DFT results

Task: estimate the r2SCAN result for FeAl2 (Cmcm).
Answer: imaginary part of the interband dielectric function at 3 eV 17 and imaginary part of the interband dielectric function at 5 eV 17

Q: What does r2SCAN give for Ga3Fe13 (Amm2)?
A: The magnetic moment is 2.1 μB/atom.

Q: What does r²SCAN with HSE06's shift give for amorphous Zr50Hf40La10 oxynitride with 44% N (remark: a learned potential made the glass)?
A: The calculated band gap energy by the Tauc method is 3.15 eV and the optical constant n at 633 nm is 2.506.

Task: estimate the PBEsol result for HgCd4S3Te2 (R3m).
Answer: frequency of the lowest Γ-point optical mode (negative values denote imaginary frequencies) 20.08 cm⁻¹

Q: What does r2SCAN give for Au6AgCuBa2 (C2/m)?
A: The enthalpy of formation is -0.5 eV per atom.

Task: estimate the r2SCAN result for Pu2CaBa3O9 (P-3m1).
Answer: E_hull 17 meV atom⁻¹, cohesive energy Ec 5.86 eV per atom, density 7.30 g cm⁻³ and formation energy with SOC -3.229 eV per atom

Q: What does r2SCAN give for cubic Laves phase Fe2Gd?
A: The density of states at the Fermi energy is 0.85 per eV per atom.

Task: estimate the PBEsol result for IrCoGe2Si2 (R-3m).
Answer: mean atomic volume 15 Å^3/atom

Experimentally, NiGa2O4 (alloy, Fd-3m) has a band gap of 3.8 eV (film, spectroscopic ellipsometry).
Task: estimate the HSE06 result for nickel gallium oxide (Imma).
Answer: calculated smallest valence-to-conduction band separation at the same k-point 3.11 eV and calculated band gap including spin-orbit coupling 3.10 eV

Task: estimate the r2SCAN result for Zr4YN6 (Cmcm).
Answer: intensity reflection coefficient at 450 nm 27 %, intensity reflection coefficient at 550 nm 20 %, intensity reflection coefficient at 633 nm 15 % and intensity reflection coefficient at 650 nm 14 %

In the lab, the interface of InP with CdS shows a conduction band offset of 0.3 eV (CdS's edge is the higher, (110) face, crystalline CdS on InP(110), photoemission).
Q: What does HSE06 give for CdS(110) [F-43m]/InP(110) [F-43m] (remark: this method missed its lab check)?
A: The conduction band offset Ec(CdS) − Ec(InP) is -0.18 eV.

Q: What does r²SCAN+rVV10 give for Pu2O2BrCl (P4mm)?
A: The mean atomic volume is 19 Å^3/atom.

Task: estimate the r²SCAN+U result for W2NiLa2Ba2O12 (R-3m).
Answer: Ni 3d orbital occupancy per atom 8.2, VBM-referenced center of mass of the occupied Ni 3d partial DOS -2.35 eV, W 5d orbital occupancy per atom 3.0, VBM-referenced center of mass of the occupied W 5d partial DOS -4.69 eV, O 2p orbital occupancy per atom 5.0 and VBM-referenced center of mass of the occupied O 2p partial DOS -2.70 eV

Task: estimate the r²SCAN+rVV10 with HSE06 band edges result for Se-site Br (BrSe) in 3R-tungsten(IV) selenide (Wyckoff 3a (0, 0, 0.42), at the chemical potential limit that most favors the defect).
Answer: E_form at the VBM (q = +1) 0.78 eV and E_form at the VBM (q = 0) 2.14 eV

Task: estimate the r²SCAN shifted to the HSE06 gap + spin-orbit coupling result for Tl2PbTe2 (R-3m).
Answer: calculated excess of the optical onset over the energy gap 0.00 eV, optical absorption edge at 10 μm⁻¹ (direct transitions only) 0.99 eV, direct-transition absorption coefficient α(589 nm) 79 per μm and ideal solar cell efficiency for a 0.5 μm thick absorber with direct absorption only 2.6 %

Task: estimate the r2SCAN result for PaCrMgO6 (C2).
Answer: E_hull 150 meV atom⁻¹, cohesive energy Ec 5.99 eV per atom, density 6.33 g cm⁻³ and formation energy with SOC -2.825 eV per atom

Task: estimate the HSE06 result for CuAgO2 (I4122).
Answer: calculated smallest valence-to-conduction band separation at the same k-point 1.73 eV

Task: estimate the r²SCAN+U+rVV10 result for MnPbCl6 (C2/c).
Answer: E_hull 15 meV atom⁻¹, density 4.04 g cm⁻³ and formation energy with SOC -1.092 eV per atom

Task: estimate the r2SCAN result for Sn3GaNb12 (Pmmm).
Answer: plasma frequency ωp 3.03 eV, root-mean-square Fermi velocity 2.10 ×10⁵ m/s, product of resistivity and mean free path 12.4 ×10⁻¹⁶ Ω m², lowest plasma frequency ωp 3.00 eV, ωp,max 3.07 eV and product of resistivity and electron mean free path along the most favourable axis 12.0 ×10⁻¹⁶ Ω m²

Q: What does r²SCAN shifted to the HSE06 gap give for BiAg5O4 (P21/c)?
A: The calculated excess of the optical onset over the energy gap is 0.07 eV, the optical absorption edge at 10 μm⁻¹ (direct transitions only) is 2.68 eV, the direct-transition absorption coefficient α(589 nm) is 0.00 per μm and the ideal solar cell efficiency for a 0.5 μm thick absorber with direct absorption only is 9.9 %.

Task: estimate the r²SCAN+rVV10 result for Cs2NaGdI6 (Fm-3m).
Answer: saturation magnetization 0.18 T

Task: estimate the HSE06 result for the (010) surface of SrPt2S4 (P21/m) (ending in half a plane of PtS2 over SrPtS2, PtS2 and SrPtS2, from the bulk band edges).
Answer: surface electron affinity χ 4.3 eV

Task: estimate the r²SCAN+rVV10 result for a Sb2Se3(100) [Pnma]/LaP(100) [Fm-3m] junction.
Answer: work of separation W_sep 0.45 J m-2, shortest interfacial contact distance 3.02 Å and interface dipole (ID) 0.46 eV

Task: estimate the r2SCAN result for BiPtPd6 (P4/mmm).
Answer: ⟨V_Bader⟩(Pd) 15.4 Å^3, ⟨V_Bader⟩(Pt) 17.6 Å^3 and ⟨V_Bader⟩(Bi) 17.8 Å^3